## SrTiCl6 (space group P-1)
r²SCAN+rVV10 results
ΔHf: -2.25 eV per atom

## CaTi2N3 (space group Immm)
DFT (r2SCAN) results
ΔHf: -1.71 eV per atom

## MgZnO2 (space group R3m), (0001) biaxial strain, ε = -0.75%
DFT (PBEsol) results
average volume per atom: 11.7 Å3/atom

## YCu2 (space group Fmmm), non-spin-polarized
DFT (r2SCAN) results
ΔHf: -0.24 eV per atom

## Ba2YTaO6 (space group I4/m)
hybrid DFT (HSE06) results
computed band-gap energy: 5.08 eV
measured: Ba2YTaO6 (Fm-3m): band gap 4.6 eV (powder, diffuse reflectance)

## hexagonal antiperovskite LiBa3N
DFT (PBE) results
ρ_calc: 3.54 g cm⁻³
formation energy with respect to competing phases: 9 meV per atom
E_coh: 2.78 eV per atom
density of states at the Fermi level: 0.79 per eV per atom

## L12 ScIn3
DFT (PBEsol) results
intrinsic (phonon-limited) resistivity along the easy transport direction at 300 K: 14.40 μΩ·cm
electrical resistivity anisotropy ratio (max/min): 1.00
ρ(300 K) for 8 nm × 8 nm wire: 29.4 μΩ·cm

## CsNaO (space group R-3m)
rev-vdW-DF2 results
average volume per atom: 23.4 Å3/atom

## HgI2 (space group Cmc21)
HSE06+D3 results
magnetic moment per atom: 0.00 μB per atom

## Ag (space group Fm-3m)
DFT (PBE) results
average volume per atom: 17.9 Å3/atom
measured: volume 17.05 Å³/atom (293 K, diffraction)

## NH4MnF3 (space group P-43m)
r²SCAN+rVV10 results
largest atom-resolved magnetic moment: 4.19 Bohr magnetons
volume magnetization μ0M: 0.00 T
energy of the lowest non-ferromagnetic order relative to the ferromagnetic state: -50 meV per magnetic atom

## 1T-TiSeS (space group P3m1)
hybrid DFT (HSE06) results
computed band-gap energy: 0.18 eV